DFT results

We ran HSE06 hybrid DFT on LiCdInSe3 (Cm) and found that its calculated smallest direct band-gap energy Eg,dir is 2.04 eV.

When AlAgP2S6 (Pbca) is calculated with HSE06+D3, the calculated smallest direct band-gap energy Eg,dir is 3.50 eV, the volumetric mass density is 2.99 g cm⁻³ and the signed distance to the hull of all other phases (positive above) is 38 meV atom⁻¹.

When cobalt(II) fluoride (CoF2) (Pbcn) is calculated with r2SCAN+U, the calculated smallest direct band-gap energy Eg,dir is 3.88 eV.

We ran HSE06 hybrid DFT on C10H13N3O6 (P1) and found that its calculated smallest direct band-gap energy Eg,dir is 3.93 eV and its calculated E_gap with SO coupling is 3.93 eV.

When CdIrRbH6 (P312) is calculated with r2SCAN meta-GGA, the calculated smallest direct band-gap energy Eg,dir is 3.34 eV and the calculated E_gap with SO coupling is 2.99 eV.

We ran HSE06 hybrid DFT on C10H12CoN2O6S (C2/c) and found that its calculated smallest direct band-gap energy Eg,dir is 3.77 eV.

We ran HSE06 hybrid DFT on Cs6HF5 (C2/m) and found that its calculated smallest direct band-gap energy Eg,dir is 4.71 eV and its calculated E_gap with SO coupling is 4.65 eV.

We ran HSE06+D3 on SnHfS3 (Pnma) and found that its calculated smallest direct band-gap energy Eg,dir is 1.42 eV, its calculated E_gap with SO coupling is 1.41 eV, its volumetric mass density is 5.82 g cm⁻³ and its signed distance to the hull of all other phases (positive above) is -6 meV atom⁻¹. Experiment gives it a density of 5.578 g/cm³ (orthorhombic, calculated from X-ray cell).

We ran HSE06 hybrid DFT on BaGeN2 (Cmce) and found that its calculated smallest direct band-gap energy Eg,dir is 3.41 eV and its calculated E_gap with SO coupling is 3.41 eV.

When ThCe3K3Se8 (R-3m) is calculated with HSE06 hybrid DFT, the calculated smallest direct band-gap energy Eg,dir is 3.02 eV.

When Tl2CsClF2 (P21/m) is calculated with HSE06 hybrid DFT, the calculated smallest direct band-gap energy Eg,dir is 4.42 eV, the calculated E_gap with SO coupling is 3.90 eV and the calculated direct gap Eg,dir with spin-orbit coupling included is 4.18 eV.

When vanadium ditelluride (VTe2) (R-3m) is calculated with HSE06 hybrid DFT, the calculated smallest direct band-gap energy Eg,dir is 0.92 eV.

We ran HSE06 hybrid DFT on pyrite-type SiN2 and found that its calculated smallest direct band-gap energy Eg,dir is 7.34 eV.

When La2TaO8P (P21) is calculated with HSE06 hybrid DFT, the calculated smallest direct band-gap energy Eg,dir is 6.51 eV and the volumetric mass density is 6.17 g cm⁻³.

We ran HSE06 hybrid DFT on copper sulfate (CuSO4) (C2/c) and found that its calculated smallest direct band-gap energy Eg,dir is 4.27 eV.

When VZn2N3 (Cmc21) is calculated with r2SCAN meta-GGA, the calculated smallest direct band-gap energy Eg,dir is 1.63 eV. As measured, VZn2N3 (alloy, P63mc) has a band gap of 2.15 eV (film, optical transmittance edge).

We ran GW (G0W0@r2SCAN) on tetradymite (Bi2Te2S) (R-3m) and found that its calculated smallest direct band-gap energy Eg,dir is 0.85 eV, its quasi-particle pole strength at the valence band top is 0.76 and its QP renormalization factor Z_CBM is 0.78. Experiment gives it a band gap of 0.22 eV (polycrystal, from the Seebeck coefficient against temperature).

When Cu2TbKF8 (I422) is calculated with HSE06 hybrid DFT (remark: 4f levels left out), the calculated smallest direct band-gap energy Eg,dir is 5.64 eV.

When LiCs2GeCl5 (Cmc21) is calculated with r2SCAN+rVV10, the calculated smallest direct band-gap energy Eg,dir is 3.48 eV.